r²SCAN run on tetragonal Re2Al3Si (space group P4mm) finished: site magnetic moment (max.) = 0.31 μ_B, μ_0M = 0.09 T, absolute DOS spin polarization at E_F = 62 %, E(lowest non-FM order) − E(FM) = 8 meV per magnetic atom
r²SCAN run on Mg3Zn3Al8 (space group Immm) finished: Zn-3d N(E_F) per eV per Zn atom = 0.012, Al-3p N(E_F) per eV per Al atom = 0.28
r2SCAN with HSE06 band edges run on SrCa3O4 (space group Pm-3m), Cl on O's site, site 1b at 0.5 0.5 0.5, in the growth that favours it most finished: E_form at the VBM (q = +1) = -2.20 eV, E_form at the VBM (q = 0) = 2.79 eV
HSE06 run on trigonal Cs3NaCd2F9 (space group P-3m1) finished: calculated energy gap for one spin direction = 7.03 eV
r2SCAN+SOC run on (010)-oriented orthorhombic ordered LaGa0.5Al2.5 surface (space group Amm2), 13.2 Å thick film (remark: doubtful: it includes the strain energy of another functional's geometry) finished: surface energy = 1.2 J m⁻²
r²SCAN run on ScPdGa2 (space group Cmcm) finished: unscreened Drude plasma energy = 4.36 eV, lowest of the three principal unscreened plasma energies = 4.08 eV, energy of the lowest plasmon mode = 14.13 eV, LSPR quality factor −ε′/ε″ (λ = 633 nm) = 0.03, α_s (opaque sample) = 43 %, visible light transmittance of a 10 nm film = 25 %
r2SCAN + spin-orbit coupling run on tetragonal Ti2FeIr9 (space group P4/mmm) finished: titanium orbital moment m_orb for S ∥ a = 0.000 μ_B
r²SCAN run on (100)-oriented cubic YMnCo4 surface (space group F-43m) finished: work function = 4.1 eV
PBEsol run on tetragonal ordered ZnSn0.5Si0.5As2 (space group I-42m), at 1 GPa finished: wavenumber of the lowest-lying optical phonon at the Brillouin zone centre (negative if imaginary) = 61.67 1/cm
r²SCAN run on rhombohedral NaAuF6 (space group R-3) finished: E_f = -1.6 eV per atom
r2SCAN with spin-orbit coupling run on trigonal AlGe2Si2As (space group P3m1) finished: r²SCAN valence-band split-off gap Δ_so = 0.132 eV, VB-edge spin splitting Δ_v from r2SCAN = 0.000 meV, r²SCAN linear spin-splitting constant α_VBM = 0.00 eV Å, r2SCAN Rashba fraction of the VBM spin texture = 0.00 %, r²SCAN spin-splitting energy ΔE at the CBM = 2 meV
r2SCAN+rVV10 run on CsNpTiS4 (space group P-1) finished: energy above hull (E_hull) = 30 meV per atom, atomisation energy per atom = 5.06 eV per atom, ρ = 4.51 g/cm³, heat of formation with spin-orbit effects included = -1.762 eV per atom
r²SCAN run on fcc Au, +2% axial strain in the [110] direction finished: atomic volume = 18 A^3/atom; vs measured: unstrained Au (Fm-3m): volume = 16.96 Å³/atom (diffraction)
PBEsol run on NbTa (space group Cmmm), on the lattice of NbMo finished: bulk resistivity at room temperature = 12 uOhm cm; vs measured: unstrained Nb0.5Ta0.5 (alloy, Im-3m): resistivity = 16.66 μΩ cm (300 K, drawn wire)
a calculation of effective masses (r2SCAN on HSE06's structure, without spin-orbit coupling) run on SiAs2O7 (space group P63/m) finished: splitting between the top two valence bands at the VBM = 0.00 eV
r2SCAN+U run on rhombohedral BiCrF6 (space group R-3) finished: energy above hull (E_hull) = 43 meV per atom, ρ = 5.32 g/cm³, heat of formation with spin-orbit effects included = -2.716 eV per atom
r²SCAN run on tetragonal Ba2LaPd4Sn3 (space group P-4m2) finished: CIELAB lightness L* = 74, CIELAB a* = -2, yellowness (b*) = 10, chroma C* = 10
LDA run on triclinic ordered Zr3Si2Se0.25S0.75 (space group P-1) finished: G-modulus = 86 GPa, Young modulus = 218 GPa
r2SCAN+U+rVV10 run on triclinic TlAg2MoCl8 (space group P-1) finished: abs(m_spin) on Mo (SOC) = 2.12 μ_B
r²SCAN run on InTiSe2 (space group R-3m) finished: ρ × λ (worst axis) = 44.4 ×10⁻¹⁶ Ω m², spin polarization P of the electric current = 9 %
r2SCAN+rVV10 run on monoclinic LiPb2BrCl4 (space group C2/m) finished: V_zz(Li) = 0.061 ×10²¹ V/m², asymmetry parameter η of the Li EFG tensor = 0.66, magnitude of e²qQ/h at the Li site = 0.059 MHz, max. NQR freq. (Li) = 0.032 MHz, V_zz(Pb) = 14.5 ×10²¹ V/m², asymmetry parameter η of the Pb EFG tensor = 0.17
perturbation theory (r2SCAN) run on rhombohedral ordered ZnSe0.75S0.25 (space group R3m) finished: high-frequency dielectric constant used as input to AMSET = 6.1
r2SCAN+rVV10 run on Pb9As4S15 (space group R3m) finished: avg. Bader vol. (Pb) = 24.8 Å3, avg. Bader vol. (As) = 20.9 Å3, avg. Bader vol. (S) = 27.0 Å3
r²SCAN run on Pd8AuSb2 (space group C2/m) finished: density of states at the Fermi energy = 0.48 per eV per atom
r²SCAN run on tetragonal Sr2PdPt4In3 (space group P-4m2) finished: E_f = -0.7 eV per atom
r2SCAN+rVV10 with HSE06 band edges run on trigonal SrZn2Sb2 (space group P-3m1), interstitial Zn (remark: further charges may be stable) finished: no. of unpaired electrons for defect charge +1 = 1, no. of unpaired electrons for defect charge 0 = 0.00
r2SCAN with HSE06 band edges run on triclinic Li8Nb2O9 (space group P-1), vacancy on the O sublattice, crystallographic site 2i, (x, y, z) = (0.42, 0.36, 0.06) (remark: further charges may be stable) finished: no-phonon line energy for hole trapping by the defect in charge state +1 = 3.73 eV
r²SCAN run on Mg2TaNbN4 (space group P2/m) finished: R at λ = 450 nm = 30 %, R at λ = 550 nm = 13 %, R at λ = 633 nm = 35 %, R at λ = 650 nm = 44 %
vdW-DF3-opt2 run on tetragonal Cs2CaI2Cl2 (space group I4/mmm) finished: calculated energy gap = 3.7 eV
r²SCAN run on orthorhombic TlAgSe (space group Pnma) finished: energy above hull (E_hull) = 0.0 meV per atom, atomisation energy per atom = 2.81 eV per atom, ρ = 8.74 g/cm³, heat of formation with spin-orbit effects included = -0.271 eV per atom; vs measured: density = 8.93 g/cm³ (TiNiSi type, X-ray diffraction), formation enthalpy = -74.3 kJ/mol (298 K, EMF)
r2SCAN+U run on rhombohedral Mg2MnSnO6 (space group R3) finished: spontaneous polarization = 70.9 μC/cm2, upper-bound estimate of the polarization reversal barrier E_b = 89.8 meV per atom, polar well depth ΔE per atom (upper bound) = 38.8 meV per atom, upper bound on the ideal switching field = 58.6 MV/cm, E_nonpolar − E_polar = 38.8 meV per atom
r2SCAN+U run on monoclinic CeMoO4Cl (space group P2_1/c) finished: E_f = -2.7 eV per atom